DFT results

r2SCAN predicts that BaMnNi3ZnInGeAs in P4/nmm has a G of 31 GPa and a modulus of elasticity in tension of 82 GPa.

r2SCAN predicts that PrTiN₂ in R3̄m has a G of 119.1 GPa and a modulus of elasticity in tension of 298 GPa.

r2SCAN gives AgAuF₆ in P312 a G of 12.3 GPa, a modulus of elasticity in tension of 33.3 GPa, a negative ratio of transverse to axial strain of 0.35, a density of 5.92 g/cm^3, a K of 34.7 GPa and a universal anisotropy index A^U of 3.6.

r2SCAN gives MnFe14Ga in Cmmm a G of 53 GPa.

r2SCAN predicts that Ca₄Au₅Ge₃ in Cm has a G of 33 GPa and a modulus of elasticity in tension of 87 GPa.

r2SCAN predicts that KNaSe₃ in Cmc2₁ has a G of 9 GPa and a modulus of elasticity in tension of 23 GPa.

r2SCAN predicts that Sc₄Pd₃Ag in P4/mmm has a G of 40.2 GPa, a modulus of elasticity in tension of 108 GPa, a negative ratio of transverse to axial strain of 0.34, a density of 6.86 g/cm^3, a K of 112 GPa and a universal anisotropy index A^U of 0.05.

r2SCAN+U predicts that NiGeO₂ in P2₁/c has a G of 22 GPa and a modulus of elasticity in tension of 53 GPa.

r2SCAN predicts that strontium pyrotantalate in Fd3̄m has a G of 105 GPa, a modulus of elasticity in tension of 260 GPa, a negative ratio of transverse to axial strain of 0.24, a density of 7.16 g/cm^3, a K of 168 GPa and a universal anisotropy index A^U of 0.15.

r2SCAN+rVV10 gives Sc(NH₃)Cl₃ in P1̄ a G of 6.7 GPa, a modulus of elasticity in tension of 17.7 GPa, a negative ratio of transverse to axial strain of 0.32, a density of 2.11 g/cm^3, a K of 15.8 GPa and a universal anisotropy index A^U of 3.3.

r2SCAN+rVV10 predicts that zinc blende aluminium nitride has a G of 132 GPa and a modulus of elasticity in tension of 327 GPa. Measurements on AlN (P63mc) find a shear modulus of 131 GPa and a Young's modulus of 320 GPa (295 K, ultrasonic pulse-echo overlap).

r2SCAN+rVV10 gives HfSnF₆ in P2/c a G of 27.5 GPa, a modulus of elasticity in tension of 69.9 GPa, a negative ratio of transverse to axial strain of 0.27, a density of 6.41 g/cm^3, a K of 40.2 GPa and a universal anisotropy index A^U of 1.7.

r2SCAN predicts that Y₄Pt₃Ga in Pmm2 has a G of 32.1 GPa, a modulus of elasticity in tension of 86.9 GPa, a negative ratio of transverse to axial strain of 0.35, a density of 9.33 g/cm^3, a K of 98.3 GPa and a universal anisotropy index A^U of 0.62.

r2SCAN predicts that pyrochlore neodymium zirconium oxide has a G of 94 GPa and a modulus of elasticity in tension of 240 GPa. Experimentally, it has a shear modulus of 86 GPa (powder) and a Young's modulus of 162 GPa (293 K).

r2SCAN gives ScZr2Ag in Pmma a G of 32.1 GPa, a modulus of elasticity in tension of 86.0 GPa, a negative ratio of transverse to axial strain of 0.34, a density of 6.38 g/cm^3, a K of 88.9 GPa and a universal anisotropy index A^U of 0.79.

r2SCAN gives Ra₅Si₂N₆ in P2₁2₁2₁ a G of 23 GPa and a modulus of elasticity in tension of 60 GPa.

r2SCAN predicts that NdPdCd₂ in Cmcm has a G of 30.5 GPa, a modulus of elasticity in tension of 81.1 GPa, a negative ratio of transverse to axial strain of 0.33, a density of 8.78 g/cm^3, a K of 79.7 GPa and a universal anisotropy index A^U of 1.5.

r2SCAN+rVV10 gives BaAu₂SnSeS₃ in P1 a G of 11.5 GPa, a modulus of elasticity in tension of 31.1 GPa, a negative ratio of transverse to axial strain of 0.35, a density of 6.42 g/cm^3, a K of 33.0 GPa and a universal anisotropy index A^U of 1.5.

r2SCAN+rVV10 gives ScZr₂N₃ in P6₃/mmc a G of 157 GPa and a modulus of elasticity in tension of 387 GPa.

r2SCAN predicts that Rh₄PdGa₃ in P4/mmm has a G of 70.0 GPa, a modulus of elasticity in tension of 189 GPa, a negative ratio of transverse to axial strain of 0.35, a density of 10.9 g/cm^3, a K of 210 GPa and a universal anisotropy index A^U of 1.2.

r2SCAN predicts that Ba₂La₂Si₄O₁₃ in P1̄ has a G of 40.2 GPa, a modulus of elasticity in tension of 106 GPa, a negative ratio of transverse to axial strain of 0.31, a density of 4.89 g/cm^3, a K of 91.8 GPa and a universal anisotropy index A^U of 0.99.

r2SCAN gives V₂NiRh₃ in Cmmm a G of 120 GPa, a modulus of elasticity in tension of 310 GPa, a negative ratio of transverse to axial strain of 0.29, a density of 10 g/cm^3, a K of 245 GPa and a universal anisotropy index A^U of 0.53.

r2SCAN predicts that ScPtAuIn in F4̄3m has a G of 31.9 GPa, a modulus of elasticity in tension of 88.8 GPa, a negative ratio of transverse to axial strain of 0.39, a density of 12.5 g/cm^3, a K of 136 GPa and a universal anisotropy index A^U of 3.4.

r2SCAN gives LiCu₃W₄O₁₆ in P1 a G of 55 GPa and a modulus of elasticity in tension of 139 GPa.